Computed values

trigonal RbScSnCl₆ (space group P312); r²SCAN+rVV10; density of states effective mass for electrons 35 m_0; N_c at 300 K 5.2e+21 cm^-3; energy separation to the next conduction band 0.00 eV; effective mass of holes 9.7 m_0; m_dh* 9.3 m_0; effective density of states at the valence band edge at 300 K 7.1e+20 cm^-3
orthorhombic YAlGeO₅ (space group Pbam), Ga_Ge defect, 1 in 4; DD-RSH-CAM; calculated widest band gap in the vicinity of the Fermi level 4.824 eV; calculated E_gap (HOMO-LUMO) 2.106 eV; net μ_spin per cell 1 Bohr magnetons; maximum local spin moment 0.748 Bohr magnetons
TaMn2 (space group P63/mmc); r2SCAN; E_f -0.10 eV per atom [experimental value: formation enthalpy -43 kJ/mol (by direct synthesis calorimetry)]
hexagonal MgMoB₄ (space group P6/mmm); r2SCAN; free-carrier plasma energy without interband screening 5.04 eV; minimum unscreened plasma energy over polarizations 3.31 eV; −ε′/ε″ (633 nm) 0.22; solar absorptance of an opaque sample 41 %; visible light transmission (VLT) through a 10 nm film 31 %; spectral width of the hyperbolic regime 0.00 eV
tetragonal K₂CeCoO₄ (space group I-4); HSE06; calculated energy gap 2.77 eV
orthorhombic EuGa₂Te₄ (space group Cccm); r²SCAN+rVV10; bandgap calculated with spin–orbit coupling (SOC) 0.00 eV [experimental value: EuGa2Te4 (Imma): band gap 1.1 eV (powder, 295 K, diffuse reflectance)]
Co2Si(P2O7)2 (space group C2/c); r²SCAN+U; K_0 74 GPa
cubic Rb₂PbCdF₆ (space group Fm-3m); r2SCAN; ΔE_hull 33 meV per atom; atomization energy per atom 3.74 eV per atom; crystallographic density D_x 5.15 g/cm^3; DFT+SOC formation energy -2.639 eV per atom
Li8ThO6 (space group R-3); HSE06; calculated energy gap 6.05 eV
trigonal GdPtSbO₆ (space group P312); r2SCAN; site-averaged Gd spin moment (incl. induced contributions) 7 Bohr magnetons
cubic Nd₃Ni₆Si₂ (space group Im-3m); r2SCAN; E_f -0.52 eV per atom
MnCr2O8 (space group P-3), at 300 K; r²SCAN+U+rVV10; frequency at 50% cumulative lattice thermal conductivity for 100 nm grains 77 cm⁻¹; frequency at 90% cumulative lattice thermal conductivity for 100 nm grains 260 cm⁻¹